Simulation summary

| Crystal | Symmetry | Case | Method | Remark | Result | experimental value |
|---|---|---|---|---|---|---|
| CrS2O8 | P1 | - | r2SCAN+U | - | linear pressure coefficient of Eg 10.7 meV/GPa; calculated band gap volume deformation potential -0.50 eV; calculated change in the smallest direct energy gap per unit volumetric strain -0.57 eV; logarithmic derivative of the magnetic moment with respect to volume 0.69; K 46.2 GPa | - |
| ScPtSb(110)/ScNiSb(110) heterojunction | - | - | r2SCAN+rVV10 with HSE06 band edges | - | valence band step from ScNiSb to ScPtSb 0.41 eV; conduction band step from ScNiSb to ScPtSb 0.83 eV | - |
| CaGaO4B | Ccc2 | - | HSE06 hybrid DFT | - | calculated minimum direct band gap 5.87 eV; ρ_calc 3.24 g/cm^3; formation energy with respect to competing phases -8 meV per atom | - |
| NiYGe3 | Cmmm | - | r2SCAN meta-GGA | - | a-axis resistivity at 300 K 19 micro-ohm cm; 300 K resistivity in the b direction 88 micro-ohm cm; electrical resistivity along the c axis at 300 K 24 micro-ohm cm | - |
| W2InCuO8 | C2/c | - | MACE-MPA-0 (machine-learned potential) | - | atomic volume 12.3 Å^3/atom | volume 11.68 Å³/atom (diffraction) |
| Fe3YSr2O8 | P4/mmm | - | r2SCAN+U | - | u_rms,∥c(O, 298 K) 0.097 angstrom; u_rms,⊥c(O, 298 K) 0.085 angstrom | - |
| Tc2Br3F3 | P2/c | - | r2SCAN+rVV10 | - | average QTAIM atomic volume of Tc 13.4 Å3; average QTAIM atomic volume of Br 34.2 Å3; average QTAIM atomic volume of F 13.4 Å3 | - |
| Al2Ta3 | P4132 | - | r2SCAN meta-GGA | - | free-carrier plasma frequency 1.71 eV; rms band velocity at the Fermi level 1.74 ×10⁵ m/s; ρλ 32.5 ×10⁻¹⁶ Ω m² | - |
| Rb4Mg3Cl10 | I4/mmm | - | r2SCAN + spin-orbit coupling | - | energy separation of the spin-split valence bands 0.00 meV; linear spin-splitting coefficient for holes 0.00 eV Å; spin-splitting energy ΔE (CB) 0.00 meV; spin-splitting coefficient αCB 0.00 eV Å | - |
| SnThRb2Te4 | P2/m | - | r2SCAN+rVV10 | - | electron effective mass mn* (density of states) 1.3 m_e; NC (300 K) 3.8e+19 cm⁻³; spacing of the two lowest CBs 0.56 eV; hole mass 0.74 m_e; effective hole mass for density of states calculations 1.1 m_e; effective DOS Nv (T = 300 K) 2.9e+19 cm⁻³ | - |
| BiPdDy | F-43m | - | r2SCAN meta-GGA | 4f levels left out | calculated energy band gap 0.09 eV | - |
| PdGeSe | P21/c | - | HSE06 hybrid DFT | - | calculated energy band gap 0.00 eV | - |
| AmCs2Br5 | Pnma | - | r2SCAN+rVV10 | - | convex hull distance ΔE_hull 21 meV per atom; E_coh 3.43 eV per atom; ρ_calc 4.83 g/cm^3; spin-orbit-corrected formation energy per atom -1.994 eV per atom | - |
| CaMoN3 | C2/m | - | r2SCAN + spin-orbit coupling | The undoped crystal's own electrons and holes change the coefficient by 10 μV/K or more up to 10¹⁹ per cm³ at 900 K, and the second set's often at heavier doping and lower temperature too. Those values hang on the gap, and on giving electrons and holes the same relaxation time. r2SCAN usually makes a gap too narrow. HSE06 gives these bands a gap of 1.73 eV | 600 K conductivity-to-relaxation-time ratio (undoped) 0.00036 ×10¹⁸ per Ω m s; 900 K conductivity-to-relaxation-time ratio (undoped) 0.022 ×10¹⁸ per Ω m s | - |
| NiPt7 | Fm-3m | -1% uniaxial strain along [111] | PBEsol+DMFT | - | highest long-lived on-site d-electron moment in the paramagnetic (PM) phase 0.770 μB; maximum instantaneous local moment of a d shell 1.053 μB | - |
| LaCoSi | P21/c | - | r2SCAN meta-GGA | - | stiffness matrix element C44 34.3 GPa; stiffness matrix element C55 30.3 GPa; stiffness matrix element C66 40.3 GPa; stiffness matrix element C15 -21.4 GPa; stiffness matrix element C25 5.0 GPa; stiffness matrix element C35 3.6 GPa | - |
| Na4P4O8N4H4·2H2O(11-1) slab | C2/c | terminated by H (out of PONH3), with OH (out of NaO2NH2), H (out of NaO2H), O, NaO2 (out of NaO2H), NaONH (out of NaO2NH2), PH, Na, PONH2 (out of PONH3) and NaPO beneath | r2SCAN meta-GGA | - | energy of filled surface states above the top of the valence band 0.20 eV; offset of the empty surface band minimum below the bulk CBM 0.22 eV; azimuthally averaged tensile surface stress 0.0 N/m | - |
| Mg2TeS | P3m1 | - | r2SCAN+rVV10 with HSE06 band edges | - | p-type Fermi-level pinning energy relative to the valence band maximum -0.14 eV; n-type doping limit below the CBM -0.57 eV | - |
| K4HBrCl2 | P2/m | - | r2SCAN+rVV10 | - | modulus of the bromine nuclear quadrupole coupling e²Qq/h 11.1 MHz; highest ν_NQR(Br) 5.56 MHz | - |
| Fe4YSi2 | Pnnm | neutral Y vacancy (V_{Y}), Y-rich | r2SCAN meta-GGA | - | unrelaxed formation energy E_f 4.60 eV; Δμ_tot -0.2 μB | - |
| Ca3Ge2P4 | P21/c | Ca vacancy (V_{Ca}), site 4e at 0.22 0.18 0.01, in the growth that favours it most | r2SCAN with HSE06 band edges | further charges may be stable | defect formation energy at the valence band maximum (q = -2) 3.24 eV | - |
| GaInZnTe4 | I-4 | - | PET-OMAD-S (machine-learned potential) | - | ΘD (elastic) 192.4 K | - |
| Al4Ag2PtIr | P4mm | - | DFT (PBEsol) | - | heat of formation -0.48 eV per atom | - |
| AlFeRh2 | Fm-3m | - | r2SCAN + spin-orbit coupling | - | orbital magnetic moment of rhodium with spins along the a axis 0.027 μB; orbital magnetic moment of iron with spins along the a axis 0.055 μB | - |
| VAg3KTe4 | R3m | - | r2SCAN+rVV10 | - | magnetization M 0.11 μ_B/atom | - |
| Al2Mg15Ba2 | R-3m | - | r2SCAN meta-GGA | - | width of the photon-energy range with hyperbolic dispersion 0.00 eV; average interband ε₂ between 800 and 2500 nm 62 | - |
| GeSi | P-6m2 | at 600 K | r2SCAN meta-GGA | - | a-axis κph within one 100 nm crystallite 15 W/(m·K); intragrain lattice thermal conductivity along b for a grain size of 100 nm 15 W/(m·K); phonon thermal conductivity in the c direction inside one 100 nm grain 11 W/(m·K) | - |
| SnZn2SiN4 | Pc | - | r2SCAN meta-GGA | - | electron effective mass for density of states calculations 0.22 m_e; hole DOS mass 1.14 m_e; minimum energy separation to the next conduction band for states near the CBM 2.20 eV; electron effective mass in the lightest direction 0.22 m_e; maximum directional electron effective mass 0.24 m_e; splitting between the spin-up and spin-down conduction band minima 0.00 eV | - |
| InScAc2O6 | P21/c | - | r2SCAN meta-GGA | - | hole effective mass mh* at 21° to the [101] axis 1.1 m_e; mh* along b 1.3 m_e; hole effective mass mh* at 14° to the [10−1] axis 1.8 m_e | - |
| K4Na2SbBi | P-6m2 | - | DFT (PBEsol) | - | C33 27.28 GPa; C44 7.77 GPa; ν_VRH 0.231; vL (polycrystal) 3.059 km/s; S-wave velocity of the polycrystalline material 1.810 km/s; ΘD (elastic) 178.3 K | - |
| YSc3Ir4 | P4/mmm | - | r2SCAN meta-GGA | - | product of resistivity and electron mean free path along the least favourable axis 27.5 ×10⁻¹⁶ Ω m² | - |
| Al2Au2Cu3 | C2/m | - | r2SCAN meta-GGA | - | stiffness matrix element C46 -2.7 GPa | - |